Simulation summary

Q: What does r²SCAN give for Rh₂Te₃ (space group P3̄1m, no. 162)?
A: The average volume per atom is 23.1 Å3/atom.

Task: estimate the r2SCAN+D4 result for Sc(SCN)2Cl (space group C2/m).
Answer: frequency of the lowest-lying optical mode 73 cm⁻¹, wavenumber of the highest vibrational mode at the Brillouin zone center with TO–LO splitting 2194 cm⁻¹, summed width of the hyperbolic frequency windows 300 cm⁻¹ and lowest polar phonon frequency 73 cm⁻¹

Task: estimate the r2SCAN+U result for LiNiO₂ (space group C2/m, no. 12).
Answer: site magnetic moment (max.) 0.97 μ_B, magnetic polarization J 0.00 T and min(E_non-FM) − EFM -6 meV per magnetic atom

Task: estimate the r²SCAN result for tetragonal PbTiO3 (space group P4mm) (-2% biaxial strain in the (001) plane).
Answer: average volume per atom 13.2 Å3/atom
In the lab, unstrained PbTiO3 (P4mm) shows a volume of 12.63 Å³/atom (diffraction).